Calculated properties

| Compound | Symmetry | Case | experiment | Theory | Result |
|---|---|---|---|---|---|
| La4NiO8 | No. 65 | under +4.5% shear between [010] and [001] | - | DFT-HSE06 | computed lowest direct bandgap 2.323 eV |
| GaAl2As3 | No. 119 | - | - | DFT (LDA) | computed lowest direct bandgap 1.255 eV |
| strontium hexafluoroplumbate | No. 149 | in the SrSnF6 lattice | - | DD-r²SCANH | computed lowest direct bandgap 9.268 eV |
| TiNiGe half-Heusler | - | - | - | HSEsol | computed lowest direct bandgap 1.851 eV; directionally averaged hole effective mass (harmonic mean) 0.730 mₑ; polycrystalline shear modulus in the Voigt-Reuss-Hill approximation 99.68 GPa; Young's modulus E in the Hill approximation 251.4 GPa; C11 287.0 GPa; C12 119.3 GPa |
| C18H10Cl2O2S2 | P-1 | -2.4% uniaxial strain along [100] | unstrained C18H10Cl2O2S2 (P-1): optical gap 2.08 eV (295 K, optical spectroscopy) | HSE06+D3(BJ) | computed lowest direct bandgap 2.003 eV |
| perfluoropentacene | No. 14 | (010) biaxial strain, ε = -1% | C22F14 (P21/c): band gap 2.5 eV (film, 10 nm) | r²SCAN+rVV10 | computed lowest direct bandgap 0.415 eV |
| Ag2ZnCl4 | No. 82 | - | - | MN15-L | computed lowest direct bandgap 2.652 eV |
| GaB3N2P2 | - | ultrathin sheet, uniaxial strain of +2% in the sheet plane, transverse to the shortest primitive vector, no Poisson relaxation | - | DFT-HSE06 | computed lowest direct bandgap 3.116 eV; strain energy per atom 5.165 meV per atom; uniaxial stress (tension positive) 4.037 N/m |